r2SCAN run on La5IrSe4 (space group I4/mmm, tetragonal) finished: E_form = -1.96 eV atom⁻¹
r2SCANh run on GdAgGe (space group P-62m, hexagonal) finished: E_form = -0.68 eV atom⁻¹
HSE06 run on Mn3Cr3O8 (space group C2/m) finished: calculated Eg^dir = 2.72 eV
G0W0+BSE run on Y2CN2O2 (space group P6_3/mmc, hexagonal) finished: binding energy of the lowest zero-momentum exciton = 0.869 eV, real part of the complex refractive index at 589 nm with excitonic effects = 1.986
r2SCAN run on Cu2ZnSiTeS3 (space group Cm) finished: C11 = 139 GPa, C12 = 36.2 GPa, C13 = 61.7 GPa, C22 = 121 GPa, C23 = 63.4 GPa, C33 = 106 GPa
r2SCAN run on Sr2P4O12·6H2O (space group P-1, triclinic) finished: K0 = 43 GPa
r2SCAN run on Y6Ni13Al4 (space group Im-3m, cubic) finished: 4d-projected local density of states at the Fermi level per eV per yttrium atom = 0.38, 3d-projected local density of states at the Fermi level per eV per nickel atom = 0.23, 3p-projected local density of states at the Fermi level per eV per aluminum atom = 0.34
r2SCAN run on Sc4GeTe3 (space group I4/mmm, tetragonal) finished: shear modulus G = 41.4 GPa, Young's modulus = 103 GPa, Poisson's ratio (μ) = 0.25, calculated density = 5.38 g/cm3, inverse volume compressibility = 67.2 GPa, universal anisotropy factor AU = 0.82
r2SCAN+rVV10 run on monoclinic cadmium metasilicate finished: volume = 12.6 Å3/atom [experimental value: volume = 12.62 Å³/atom (293 K, diffraction)]
HSE06 run on Mg2SeS (space group P3m1), (11-20) surface, ending in Mg2SeS over Mg2SeS, from the bulk band edges finished: surface ionization potential = 6.89 eV
r2SCAN run on Fe18CoGa4Te4 (space group P4/mmm, tetragonal) finished: largest local moment = 2.90 Bohr magnetons, saturation magnetisation μ_0M_s = 1.46 T, spin polarization ratio at the Fermi energy (absolute value) = 22 %, magnetic energy difference ΔE = E_other − EFM (lowest-energy other order) = 42 meV per magnetic atom
r2SCAN + SOC run on TaVIr2 (space group P4/mmm) finished: orbital magnetic moment of vanadium with spins along the b axis = 0.001 Bohr magnetons
r2SCAN run on Be2B2O5 (space group Pna21) finished: high-frequency dielectric constant ε∞ (r2SCAN) = 2.90
r2SCAN run on Rb2CsYF6 (space group Fm-3m) finished: volume = 24.0 Å3/atom
r2SCAN run on ScMg2Zr4 (space group Cmmm, orthorhombic) finished: saturation magnetisation μ_0M_s = 0.096 T, P(EF) = 1 %
HSE06 run on GaTa2V2Se8 (space group Imm2, orthorhombic) finished: calculated E_gap = 0.85 eV
CAM-B3LYP run on Ga2TeSe4 (space group I4/m), +2% uniaxial strain along [001] finished: volume = 29.2 Å3/atom
r2SCAN run on CaLa5Al3 (space group P63/mcm) finished: 3d-projected local density of states at the Fermi level per eV per calcium atom = 0.19, 5d-projected local density of states at the Fermi level per eV per lanthanum atom = 1.22, 4f-projected local density of states at the Fermi level per eV per lanthanum atom = 0.13, 3p-projected local density of states at the Fermi level per eV per aluminum atom = 0.39
HSE06 run on Al2(CN2)3 (space group R-3c, rhombohedral), P atom occupying a N lattice site (P_{N}) (remark: further charges may be stable) finished: ε(2+/4+) − Ev = 0.75 eV, Ec − ε(2+/4+) = 3.43 eV, ε(0/2+) − Ev = 1.28 eV, Ec − ε(0/2+) = 2.89 eV
r2SCAN+rVV10 run on CrAsS3 (space group Pnma, orthorhombic), at a temperature of 600 K finished: lattice thermal conductivity = 3.1 W m⁻¹ K⁻¹, isotopically pure κph = 3.1 W m⁻¹ K⁻¹, lattice thermal conductivity at a grain size of 100 nm = 2.6 W m⁻¹ K⁻¹, lattice thermal diffusivity (D_lat) = 1.5 mm²/s, heat capacity at constant volume (Cv) = 2.07 MJ/(m³ K), anharmonic phonon line width in % of frequency (heat-capacity-weighted average) = 2.7
r2SCAN run on 1T-iridium ditelluride finished: temperature coefficient of resistance (TCR) at 300 K = 0.35 % per K, 77 K resistivity = 9.2 μΩ cm, resistivity of a 8 nm nanowire along the most favorable of the three axes at 300 K = 53 μΩ cm, electronic mean free path λ at T = 300 K weighted by contribution to the current = 3.7 nm, Drude momentum relaxation time at 300 K = 4.8 fs, electronic thermal conductivity from the Wiedemann–Franz law at 300 K = 16 W m⁻¹ K⁻¹
r2SCAN+U run on CoF3 (cobalt(III) fluoride) (space group C2/c, monoclinic) finished: calculated density = 4.01 g/cm3 [experimental value: CoF3 (phase not stated): density = 3.88 g/cm³ (hexagonal crystals)]
r2SCAN run on Sc2Pd2Ga (space group C2/c) finished: Sc 3d orbital occupancy per atom = 1.7, Sc 3d-band center vs. EF (occupied states) = -2.03 eV, Pd 4d orbital occupancy per atom = 9.3, Pd 4d-band center vs. EF (occupied states) = -3.59 eV, Ga 4s orbital occupancy per atom = 1.3, Ga 4s-band center vs. EF (occupied states) = -6.73 eV
r2SCAN run on CaAl2S4 (calcium thioaluminate) (space group Fddd, orthorhombic), (011) surface finished: E_surf = 0.47 J m⁻²
r2SCAN+rVV10 run on ordered Sr0.5Ca0.5S (space group P6_3/mmc, hexagonal) finished: E_form = -2.42 eV atom⁻¹
r2SCAN+rVV10 run on La4GeSe3 (space group I4/mmm), (101) surface, ending in LaSe over LaGe finished: electron work function = 2.61 eV
r2SCAN with HSE06 band edges run on MgGeN2 (magnesium germanium nitride) (space group I-42d, tetragonal), native Ge interstitial (Ge_{i}), at the chemical potentials of the host's decomposition phases (remark: further charges may be stable) finished: formation energy for EF in the middle of the band gap = 6.29 eV
r2SCAN+U run on AcWO4 (space group C2/c, monoclinic) finished: Ac 6d orbital occupancy per atom = 1.0, occupied Ac 6d band center relative to the valence band maximum = -4.85 eV, Ac 5f orbital occupancy per atom = 0.4, occupied Ac 5f band center relative to the valence band maximum = -4.25 eV, W 5d orbital occupancy per atom = 3.2, occupied W 5d band center relative to the valence band maximum = -5.11 eV
r2SCAN+rVV10 and r2SCAN run on Pd(SO4)2 (space group C2/m, monoclinic) finished: frequency of the strongest IR mode = 967 cm-1, infrared intensity IIR of the strongest IR-active phonon = 2936 km/mol, IR intensity summed over all modes = 7945 km/mol, highest polar LO phonon frequency = 1349 cm-1
r2SCAN run on Ti2AlGe3 (space group Amm2, orthorhombic) finished: shear modulus G = 88 GPa, Young's modulus = 213 GPa
r2SCAN run on Li2AlO(BO3) (space group P2_1/c, monoclinic) finished: shear modulus G = 38.9 GPa, Young's modulus = 99.5 GPa, Poisson's ratio (μ) = 0.28, calculated density = 2.37 g/cm3, inverse volume compressibility = 63.4 GPa, universal anisotropy factor AU = 2.0
r2SCAN with HSE06 band edges run on columbite-type MgV2O6 (space group Pbcn), N on O's site, site 8d at 0.25 0.36 0.4 (remark: further charges may be stable) finished: ε(2+/3+) − Ev = 1.17 eV, Ec − ε(2+/3+) = 2.39 eV, ε(+/2+) − Ev = 1.46 eV, Ec − ε(+/2+) = 2.10 eV, ε(−/+) − Ev = 1.89 eV, Ec − ε(−/+) = 1.67 eV